{"formula": "Ge3Si3N8", "sg": "P-6", "case": "Hf substituting for Ge, 1 in 6", "xc": "LAK", "theoretical width of the largest electronic gap close to EF [eV]": 4.035, "theoretical highest occupied to lowest unoccupied eigenvalue gap [eV]": 4.035}
{"formula": "wurtzite MgSe", "sg": "No. 186", "xc": "HSE03", "theoretical width of the largest electronic gap close to EF [eV]": 3.440, "theoretical highest occupied to lowest unoccupied eigenvalue gap [eV]": 3.440, "lab value": "MgSe (zinc blende, F-43m): band gap = 4.05 eV (300 K)"}
{"formula": "CsLi2Br3", "sg": "No. 115", "case": "Se-for-Br substitution (4-fold site), 1 of 24 replaced", "xc": "DD-PBE0", "remark": "doubtful", "theoretical width of the largest electronic gap close to EF [eV]": 3.570}
{"formula": "Cu2O", "sg": "Pn-3m", "xc": "HSE12", "theoretical width of the largest electronic gap close to EF [eV]": 2.550, "theoretical highest occupied to lowest unoccupied eigenvalue gap [eV]": 2.550, "lab value": "band gap = 2.17 eV (0 K, direct)"}
{"formula": "β-ZnMoO4", "xc": "DD-PBE0", "theoretical width of the largest electronic gap close to EF [eV]": 3.977, "theoretical highest occupied to lowest unoccupied eigenvalue gap [eV]": 3.977, "lab value": "band gap = 3.22 eV (wolframite)"}
{"formula": "AgMnO2", "sg": "No. 12", "xc": "HSE", "remark": "not the ground state", "theoretical width of the largest electronic gap close to EF [eV]": 1.786, "theoretical highest occupied to lowest unoccupied eigenvalue gap [eV]": 1.786, "largest single-site spin moment (m_max) [μB]": 3.527, "lab value": "band gap = 1.43 eV (powder, indirect optical transition)"}
{"formula": "BeInAlSe4", "sg": "No. 82", "case": "Si-for-In substitution, 1 of 8 replaced", "xc": "HSE", "theoretical width of the largest electronic gap close to EF [eV]": 2.339, "theoretical highest occupied to lowest unoccupied eigenvalue gap [eV]": 0.000}
{"formula": "MgZnGa4O8", "sg": "No. 160", "case": "Al-for-Ga substitution (4-fold site), 1 of 16 replaced", "xc": "GGA-PBEsol", "theoretical width of the largest electronic gap close to EF [eV]": 2.243, "theoretical highest occupied to lowest unoccupied eigenvalue gap [eV]": 2.243, "lab value": "undoped Zn0.5Mg0.5Ga2O4 (alloy, spinel, Fd-3m): band gap = 4.75 eV (single crystal)"}
{"formula": "SiP", "sg": "No. 164", "xc": "PBEsol+D3(BJ)", "theoretical width of the largest electronic gap close to EF [eV]": 0.302, "theoretical highest occupied to lowest unoccupied eigenvalue gap [eV]": 0.302, "lab value": "SiP (Cmc21): band gap = 1.71 eV"}
{"formula": "NaAg2SbBr6", "sg": "No. 146", "case": "neutral Na on the Ag site (site 2 of 2), 30-atom supercell", "xc": "HSE", "theoretical width of the largest electronic gap close to EF [eV]": 3.375, "theoretical highest occupied to lowest unoccupied eigenvalue gap [eV]": 3.375}
{"formula": "InAl4N5", "sg": "I-4", "case": "Ge substituting for N (next to 3 Al and 1 In), 1 in 20", "xc": "HSE", "theoretical width of the largest electronic gap close to EF [eV]": 1.277, "theoretical highest occupied to lowest unoccupied eigenvalue gap [eV]": 1.013, "total spin magnetic moment of the cell [μB]": 1, "largest single-site spin moment (m_max) [μB]": 0.236, "lab value": "Al0.8In0.2N (alloy, P63mc): band gap = 4.24 eV (film, along c, 300 K, spectroscopic ellipsometry)"}
{"formula": "HfSn3O8", "sg": "No. 8", "case": "Nb-for-Sn substitution (site 1 of 3), 1 of 9 replaced", "xc": "HSE", "remark": "doubtful: a missing or small moment may come from starting with too little spin, or none", "theoretical width of the largest electronic gap close to EF [eV]": 4.067, "theoretical highest occupied to lowest unoccupied eigenvalue gap [eV]": 0.000}
{"formula": "pyroxene-type BiGaO3", "case": "Cd-for-Bi substitution, 1 of 8 replaced", "xc": "HSE", "theoretical width of the largest electronic gap close to EF [eV]": 3.212, "theoretical highest occupied to lowest unoccupied eigenvalue gap [eV]": 0.000}
{"formula": "Sc2In3GaN6", "sg": "No. 156", "xc": "HSE", "theoretical width of the largest electronic gap close to EF [eV]": 2.537, "theoretical highest occupied to lowest unoccupied eigenvalue gap [eV]": 2.537}
{"formula": "ZnO2", "sg": "Pa-3", "case": "B substituting for Zn, 1 in 8", "xc": "DD-r²SCANH", "theoretical width of the largest electronic gap close to EF [eV]": 3.784, "theoretical highest occupied to lowest unoccupied eigenvalue gap [eV]": 3.784, "total spin magnetic moment of the cell [μB]": 1, "largest single-site spin moment (m_max) [μB]": 0.470, "lab value": "ZnO2 (Pa-3): band gap = 4.6 eV (nanostructure, optical absorption)"}
{"formula": "TiBr2", "case": "sheet", "xc": "r²SCAN", "theoretical width of the largest electronic gap close to EF [eV]": 0.391, "theoretical highest occupied to lowest unoccupied eigenvalue gap [eV]": 0.391}
{"formula": "AgVO3", "sg": "No. 1", "xc": "N12", "theoretical width of the largest electronic gap close to EF [eV]": 1.538, "theoretical highest occupied to lowest unoccupied eigenvalue gap [eV]": 1.538}
{"formula": "CaPb4S5", "sg": "Immm", "case": "neutral Pb vacancy (site 1 of 2), 30-atom cell", "xc": "HSE", "theoretical width of the largest electronic gap close to EF [eV]": 1.520, "theoretical highest occupied to lowest unoccupied eigenvalue gap [eV]": 0.000}
{"formula": "delafossite AgAlO2", "sg": "R-3m", "case": "Cu substituting for Al, 1 in 7", "xc": "HSE", "remark": "doubtful", "theoretical width of the largest electronic gap close to EF [eV]": 1.764, "lab value": "undoped AgAlO2 (3-layer polytype, R-3m): band gap = 3.2 eV (powder, diffuse reflectance)"}
{"formula": "LaAg5F8", "sg": "I-4m2", "case": "Hg substituting for Ag (site 2 of 2), 10% Hg", "xc": "r²SCAN", "theoretical width of the largest electronic gap close to EF [eV]": 1.129, "theoretical highest occupied to lowest unoccupied eigenvalue gap [eV]": 0.000}
{"formula": "Cs2LaBiSe4", "sg": "No. 10", "case": "Zn-for-Bi substitution, 1 of 4 replaced", "xc": "HSE", "remark": "doubtful: the k-mesh, or the interpolation on it, may be too coarse", "theoretical width of the largest electronic gap close to EF [eV]": 2.579, "theoretical highest occupied to lowest unoccupied eigenvalue gap [eV]": 0.000}
{"formula": "alpha-cristobalite SiO2", "sg": "P41212", "case": "Au substituting for Si, 6.25% Au", "xc": "RS-DDH", "theoretical width of the largest electronic gap close to EF [eV]": 3.591, "theoretical highest occupied to lowest unoccupied eigenvalue gap [eV]": 3.363, "total spin magnetic moment of the cell [μB]": 1, "largest single-site spin moment (m_max) [μB]": 0.349, "lab value": "undoped SiO2 (amorphous, fused silica): band gap = 8.9 eV"}
{"formula": "rhombohedral LaAlO3", "sg": "No. 167", "case": "Pd-for-Al substitution, 1 of 8 replaced", "xc": "RS-DDH", "remark": "doubtful: the run may have ended in a false, metastable or unconverged electronic or spin state", "theoretical width of the largest electronic gap close to EF [eV]": 2.409, "theoretical highest occupied to lowest unoccupied eigenvalue gap [eV]": 0.000, "largest single-site spin moment (m_max) [μB]": 0.710, "lab value": "undoped LaAlO3 (R-3c): band gap = 5.6 eV (single crystal, optical measurement)"}
{"formula": "Y4S3O4", "sg": "No. 38", "xc": "GGA-PBEsol", "theoretical width of the largest electronic gap close to EF [eV]": 1.931, "theoretical highest occupied to lowest unoccupied eigenvalue gap [eV]": 1.931}